crystal  space group  case  method  result  experiment
In4NAs3  #115  carbon-on-nitrogen substitution (C_N), 1 of 4 replaced  r2SCAN  lattice constant a 4.103 Å; lattice constant c 11.75 Å; mean distance from the doped site to its 4 nearest neighbours 2.277 Å; change in volume per atom 0.388 %  -
strontium gallate  #14  -  r2SCAN+rVV10  lattice constant a 8.333 Å; lattice constant b 8.949 Å; lattice constant c 10.654 Å; cell angle β 93.93 degrees  -
Sr2Pt4AgSb3  #115  -4.5% strain applied along the [001] axis  r2SCAN  lattice constant a 4.755 Å; lattice constant c 10.02 Å; density 10.47 g/cm³; mean distance to the nearest neighbour 2.781 Å; shortest distance from Pt to its first shell of neighbours 2.555 Å; longest distance from Pt to its first shell of neighbours 2.684 Å  -
IGZO  #160  external pressure of 8 GPa  r2SCAN  lattice constant a 3.276 Å; lattice constant c 25.44 Å; density 6.615 g/cm³; mean distance to the nearest neighbour 1.958 Å; shortest distance from Zn to its first shell of neighbours 1.941 Å; longest distance from Zn to its first shell of neighbours 1.968 Å  InGaZnO4 (amorphous): density = 5.9 g/cm³ (film, X-ray reflectivity)
Y2MnPt3Si4  #115  -  r2SCAN  lattice constant a 4.105 Å; lattice constant c 9.886 Å  -
4H hexagonal silver  -  -1% strain applied along the [11-20] axis  r2SCAN  lattice constant a 2.898 Å; lattice constant c 9.582 Å; density 10.37 g/cm³; mean distance to the nearest neighbour 2.862 Å; shortest distance from Ag to its first shell of neighbours 2.862 Å; longest distance from Ag to its first shell of neighbours 2.919 Å  unstrained Ag (Fm-3m): density = 10.5 g/cm³ (bulk); unstrained Ag (P63/mmc): a = 2.886, c = 10 Å (diffraction)
HfRhP  #62  under biaxial strain of +1.5% in the (001) plane  r2SCAN  lattice constant a 6.549 Å; lattice constant b 3.824 Å; lattice constant c 7.296 Å; density 11.35 g/cm³; mean distance to the nearest neighbour 2.501 Å; shortest distance from Rh to its first shell of neighbours 2.413 Å  -
Ga5Al2P3Sb4  #160  external pressure of 3 GPa  r2SCAN  lattice constant a 4.082 Å; lattice constant c 70.13 Å; density 4.837 g/cm³; mean distance to the nearest neighbour 2.448 Å; shortest distance from Al to its first shell of neighbours 2.340 Å; longest distance from Al to its first shell of neighbours 2.564 Å  -
Hf5TiC6  #123  yttrium-on-hafnium substitution (Y_Hf) (site 3 of 3), 1 of 20 replaced  r2SCAN  lattice constant a 3.266 Å; lattice constant c 13.81 Å; mean distance from the doped site to its 6 nearest neighbours 2.371 Å; change in volume per atom 1.048 %  -
SrBi2O6  #162  niobium-on-bismuth substitution (Nb_Bi), 25% Nb-doped  r2SCAN  lattice constant a 5.535 Å; lattice constant c 5.331 Å; mean distance from the doped site to its 6 nearest neighbours 2.006 Å; change in volume per atom -2.465 %  -
cesium silver bismuth chloride double perovskite  #225  -  optB88-vdW  lattice constant a 10.796 Å  a = 10.793 Å (293 K, diffraction)
Sr2ZnGeN  P21/m  -  r2SCAN  lattice constant a 7.164 Å; lattice constant b 3.804 Å; lattice constant c 9.031 Å; density 4.674 g/cm³; mean distance to the nearest neighbour 2.295 Å; β of the conventional cell 109.1 °  -
VMoP2  Imm2  -  r2SCAN  lattice constant a 3.180 Å; lattice constant b 3.196 Å; lattice constant c 10.87 Å; density 6.276 g/cm³; mean distance to the nearest neighbour 2.412 Å  -
Y2AuO2  I4/mmm  -  r2SCAN  lattice constant a 3.867 Å; lattice constant c 11.89 Å; density 7.596 g/cm³; mean distance to the nearest neighbour 2.442 Å  -
post-perovskite magnesium metagermanate  #63  manganese-on-germanium substitution (Mn_Ge), 1 of 6 replaced  r2SCAN  lattice constant a 2.809 Å; lattice constant b 9.326 Å; lattice constant c 6.929 Å; mean distance from the doped site to its 6 nearest neighbours 1.906 Å; change in volume per atom -0.195 %  -
Na2MnGe2Se6  #140  -  LDA  lattice constant a 7.543 Å; lattice constant c 18.368 Å  a = 7.772, c = 19.077 Å (153 K, diffraction)